Compound; Symmetry; System; Theory; Remark; Result; expt.
IrRhCaO6; P-31c; -; DFT-r2SCAN; -; "mean Bader basin volume (Ca) 12.3 Å³; mean Bader basin volume (Rh) 10.8 Å³; mean Bader basin volume (Ir) 11.0 Å³; mean Bader basin volume (O) 13.4 Å³"; -
Ni3Mn2La; P6/mmm; -; DFT-r2SCAN; -; "field gradient Vzz (La) 4.44 ×10²¹ V/m²; field gradient's asymmetry (La) 0.00; quadrupole coupling size (La) 22.1 MHz; highest NQR line (La) 4.74 MHz; field gradient Vzz (Mn) -4.54 ×10²¹ V/m²; field gradient's asymmetry (Mn) 0.00"; -
Al2Te2Se; Imm2; -; r2SCAN+rVV10; -; "highest phonon frequency 418 cm-1; highest longitudinal phonon frequency at gamma 413 cm-1; mean phonon frequency 184 cm-1; Debye temperature of the mean phonon frequency 353 K; widest phonon gap 80 cm-1; zero point energy 34.2 meV/atom"; -
τ-MnAl; P4/mmm; +1% uniaxial strain along [100]; DFT-r2SCAN; -; net magnetic moment 1.35 μB per atom; -
AuPdTi2; P4/mmm; -; DFT-r2SCAN; -; resistivity times mean free path along worst axis 9.34 ×10⁻¹⁶ Ω m²; -
antimony(III) iodide (SbI3); C2/m; on the lattice of RuI3; rVV10; -; bulk modulus 56 GPa; -
NiHfSi2; P4/nmm; -; PET-OMat-S (machine-learned potential); -; bulk modulus 141 GPa; -
Fe2Y2Ge2C; C2/m; -; DFT-r2SCAN; -; "shear modulus 57.8 GPa; Young's modulus 146 GPa; Poisson ratio 0.27; density 6.38 g/cm³; hydrostatic bulk modulus 103 GPa; universal anisotropy index 1.5"; -
InAgF4; C2/c; -; DFT-r2SCAN; -; "field gradient Vzz (Ag) -3.70 ×10²¹ V/m²; field gradient's asymmetry (Ag) 0.93; field gradient Vzz (In) 9.90 ×10²¹ V/m²; field gradient's asymmetry (In) 0.64; quadrupole coupling size (In) 185 MHz; highest NQR line (In) 29.8 MHz"; -
GaBiTe; Pm; at 300 K; r2SCAN+rVV10; -; "lattice thermal conductivity (a) 2.0 W/(m K); lattice thermal conductivity (b) 5.2 W/(m K); lattice thermal conductivity (c) 0.90 W/(m K)"; -
Ta3Ni2; I4/mmm; -; DFT-r2SCAN; without LO-TO splitting; highest zone-center phonon frequency 223 cm⁻¹; -
CrSrN3; P2_1/m; -; DFT-r2SCAN; -; "states at the Fermi level per eV per atom of its element (Sr 4d) 0.028; states at the Fermi level per eV per atom of its element (Cr 3d) 0.29; states at the Fermi level per eV per atom of its element (N 2p) 0.090"; -
ordered Hf0.5Zr0.5O2; Cmmm; -; DFT-r2SCAN; -; band gap at 300 K in r2SCAN 3.59 eV; -
Al3AsTe3; Cm; -; HSE06+SOC; -; "undoped Seebeck coefficient (600 K) -319 μV/K; undoped Seebeck coefficient (900 K) -250 μV/K"; -
MgNi2In; P63/mmc; -; DFT-r2SCAN; -; states at the Fermi level 0.60 per eV per atom; -
Ag2MnGeTe4; Pmn21; -; r2SCAN+rVV10; -; "shear modulus 13.0 GPa; Young's modulus 35.4 GPa; Poisson ratio 0.37; density 5.77 g/cm³; hydrostatic bulk modulus 44.2 GPa; universal anisotropy index 0.31"; -
Sn3Cu2Au; P-3m1; Ge_Sn (site 2 of 3), 1 in 18; DFT-HSE06; -; density of states within about 0.4 eV of the Fermi level 0.267 states/eV per atom; -
Ti4NiAl11; P4mm; -; DFT-r2SCAN; the magnetic order is undecided; net magnetic moment 0.00 μB per atom; -
TiK2Se3; C2/c; -; r2SCAN+rVV10; -; "nearest neighbours (Ti–Se) 2.33 Å; nearest neighbours (K–Se) 3.24 Å"; -
AlWO4; Cmmm; +0.75% biaxial strain in the (001) plane; DFT-HSE06; -; volume 9.9 Å³ per atom; unstrained AlWO4 (C2/m): volume 9.78 Å³/atom (diffraction)
GaCu7Si2; I4/mmm; -; DFT-r2SCAN; -; "daylight through a 10 nm film 56 %; width of hyperbolic range 0.00 eV; mean interband ε2 from 800 to 2500 nm 38"; -
CeCoCr2O8; Cm; -; r2SCAN+U shifted to the HSE06 gap; -; "theoretical onset above band gap 0.09 eV; onset of direct absorption at 10 per μm 2.02 eV; direct absorption at 589 nm 36 per μm; efficiency of an ideal solar cell 0.5 μm thick by direct absorption 17.7 %"; -
Al16Fe7Zr6; Fm-3m; -; DFT-r2SCAN; -; site moments (Zr) 0.09 μB; -
WB2(10-12) (P6_3/mmc)/SrS(100) (Fm-3m); -; -; r2SCAN+rVV10; this method failed a lab check: work of separation; work of separation 0.991 J/m²; -